Simulation summary

- K₂CaMgF₆ [#225]: DFT-r2SCAN mean atomic volume 14.7 Å3/atom
- zinc-blende CdTe [F-43m], at 2 GPa: r²SCAN+D4 mean atomic volume 33.3 Å3/atom [measured: CdTe (F-43m) at ambient pressure: volume 34.01 Å³/atom (diffraction)]
- Li4I3Br [Pm-3m]: PET-OMAD-S (machine-learned potential) mean atomic volume 24.3 Å3/atom
- Li₅Si [#191]: DFT-HSE06 mean atomic volume 15.4 Å3/atom
- montroseite VO(OH): r²SCAN+U mean atomic volume 8.8 Å3/atom
- antiperovskite K₃OI, under 6 GPa pressure: DFT-r2SCAN mean atomic volume 24.8 Å3/atom [measured: K3OI (Pm-3m) at ambient pressure: volume 29.49 Å³/atom (diffraction)]
- CaYON [#14]: DFT-PBE mean atomic volume 14.7 Å3/atom
- Rh: DFT-PBEsol mean atomic volume 13.5 Å3/atom [measured: volume 13.75 Å³/atom (diffraction)]
- CsSnBr2F [Cm]: DFT-HSE06 mean atomic volume 35.6 Å3/atom
- InGaAlP₃ [#156]: rev-vdW-DF2 mean atomic volume 22.6 Å3/atom
- orthorhombic LaTaO₄: DFT-r2SCAN mean atomic volume 13.7 Å3/atom [measured: volume 13.63 Å³/atom (diffraction)]
- Ca₂CuO₃ [#71]: DFT-PBEsol mean atomic volume 12.2 Å3/atom [measured: volume 12.56 Å³/atom (diffraction)]
- NiAsSe [#198]: DFT-PBEsol mean atomic volume 16.1 Å3/atom [measured: volume 16.66 Å³/atom (diffraction)]
- GaAlHfS₅ [#164]: r²SCAN+rVV10 mean atomic volume 20.9 Å3/atom
- mikasaite (Fe₂(SO₄)₃): r²SCAN+U mean atomic volume 12.9 Å3/atom [measured: volume 12.75 Å³/atom (diffraction)]
- RhTe [#194]: DFT-r2SCAN mean atomic volume 20.0 Å3/atom [measured: volume 19.51 Å³/atom (diffraction)]
- AgAuCl₂ [#49]: vdW-DF-cx mean atomic volume 24.2 Å3/atom
- WMo₄As₂Se₈ [#44]: DFT-r2SCAN mean atomic volume 23.9 Å3/atom
- MgCoGa₂ [#63]: DFT-r2SCAN mean atomic volume 15.2 Å3/atom
- ordered Cs₀.₇₅Li₀.₂₅Pb [#63]: DFT-r2SCAN mean atomic volume 47.6 Å3/atom
- La₅Pt₂Ge [#140], NSP calculation: DFT-PBE mean atomic volume 28.4 Å3/atom
- Li₂Ag₂Sn [#166]: DFT-r2SCAN mean atomic volume 17.6 Å3/atom
- rock-salt SrSe: DFT (LDA) mean atomic volume 28.9 Å3/atom [measured: volume 30.23 Å³/atom (diffraction)]
- TlLu6Sc5O18 [P21/c]: DFT-HSE06 mean atomic volume 12.2 Å3/atom
- TaWMo2 [Cmm2]: DFT-PBEsol mean atomic volume 15.9 Å3/atom
- LiInF4 [Pbcn]: DFT-r2SCAN mean atomic volume 11.5 Å3/atom [measured: volume 11.54 Å³/atom (diffraction)]
- ordered Sc₀.₅In₀.₅N [#115]: DFT-PBE mean atomic volume 15.3 Å3/atom
- Ag [Fm-3m], -0.75% biaxial strain in the (001) plane: DFT-PBE mean atomic volume 17.8 Å3/atom [measured: unstrained Ag (Fm-3m): volume 17.05 Å³/atom (293 K, diffraction)]
- rock-salt CaTe [Fm-3m], at 2 GPa: DFT-PBEsol mean atomic volume 29.9 Å3/atom [measured: CaTe (Fm-3m) at ambient pressure: volume 31.93 Å³/atom (diffraction)]
- half-Heusler LiZnAs [F-43m], at 16 GPa: DFT-PBEsol mean atomic volume 14.2 Å3/atom
- K₂Te [#225], ε_biax = +1% in the (001) plane: PET-MAD-S 1.6 (machine-learned potential) mean atomic volume 45.7 Å3/atom [measured: unstrained K2Te (Fm-3m): volume 46.50 Å³/atom (diffraction)]
- AlB2N2P [I-4m2]: DFT-r2SCAN mean atomic volume 9.4 Å3/atom